| Compound | Symmetry | Case | Functional | Remark | Result | expt. |
|---|---|---|---|---|---|---|
| Au2SbP2 | C2/m, #12 | - | r2SCAN | - | modulus of rigidity (G) 33.1 GPa; tensile modulus 87.7 GPa; Poisson ratio 0.32; volumetric mass density 8.91 g cm⁻³; K 81.8 GPa; Ranganathan–Ostoja-Starzewski anisotropy index 1.8 | - |
| BaSnS3 | Pnma | at 600 K | r2SCAN+rVV10 | - | median mean free path of heat-carrying phonons 16 nm; median velocity of the phonons responsible for heat conduction 2.3 km s⁻¹; median relaxation time of heat-carrying phonons 6.6 ps | - |
| C glass (3.464 g/cc) | - | - | r2SCAN+rVV10 | a learned potential made the glass; the glass is under strong stress | system pressure 18.0 GPa | - |
| ordered ZnTe0.2Se0.8 | R3m, #160 | - | HSE06 with spin–orbit coupling | - | electrical conductivity per relaxation time σ/τ of the undoped material at 600 K 3.3e-05 ×10¹⁸ per Ω m s; electrical conductivity per relaxation time σ/τ of the undoped material at 900 K 0.0024 ×10¹⁸ per Ω m s | - |
| BaFe2As2 | I4/mmm | - | r2SCAN | - | volume per atom 21.5 Å³ per atom | volume = 20.43 Å³/atom (293 K, diffraction) |
| Ag3Sn | Imm2 | - | PBEsol with spin–orbit coupling | - | plasma energy ħω_p along a 7.2 eV; ω_p (E ∥ b) 7.0 eV; c-axis plasma frequency 7.4 eV | - |
| K7NbAs4 | Pmn21, #31 | - | HSE06 | - | unit-cell parameter a 10.30 angstrom; b lattice parameter 9.183 angstrom; lattice constant c 8.378 angstrom | a = 10.192, b = 9.162, c = 8.306 Å (diffraction, on the paper's own axes) |
| Na2ZnSiSe4 | I-42m | - | r2SCAN | - | calculated electronic band gap 1.51 eV | - |
| LaPtIn6 | P4/mmm | - | r2SCAN | - | g(E_F) 0.29 per eV per atom | - |
| CaCu2Si | P63/mmc | - | r2SCAN | - | NN Cu–Si separation 2.39 angstrom; NN Ca–Cu separation 2.91 angstrom | - |
| Sr11Al4Sn3 | Fm-3m, #225 | Mössbauer hyperfine parameters of 119Sn | r2SCAN | - | tin isomer shift referenced to SnO2 or CaSnO3 1.88 mm/s; Sn Mössbauer ΔE_Q -0.58 mm/s; η of the EFG at Sn 0.04 | - |
| Fe2CrVO6 | R3, #146 | - | r2SCAN+U | - | bulk modulus 220 GPa | - |
| P42/nmc Zn3P2 (001)/Pnma LaBO3 (100) junction | - | - | r2SCAN+rVV10 | - | work of separation 0.87 J m⁻²; shortest film–substrate distance 1.92 angstrom; interface dipole potential 0.76 eV | - |
| A15 Mo3Pt | Pm-3n, #223 | - | PET-OMAD-S (machine-learned potential) | - | Voigt–Reuss–Hill shear modulus 97.90 GPa; Young's modulus (Voigt–Reuss–Hill average) 261.9 GPa; single-crystal elastic constant C11 474.4 GPa; single-crystal elastic constant C12 165.8 GPa; single-crystal elastic constant C44 71.58 GPa; highest Γ-point phonon frequency of the simulation cell 245.7 cm⁻¹ | - |
| Y2Ir2Ga3 | C2/m, #12 | - | r2SCAN | - | unscreened intraband plasma energy 4.15 eV; smallest eigenvalue of the unscreened plasma frequency tensor 3.59 eV; lowest volume plasmon energy E_p 14.97 eV; solar absorptance at zero transmittance 46 %; visible light transmission (VLT) through a 10 nm film 33 %; energy width ΔE of the hyperbolic window 0.00 eV | - |
| Sc2Ag8Zn | C2/m, #12 | - | r2SCAN | - | volume per atom 17.8 Å³ per atom | - |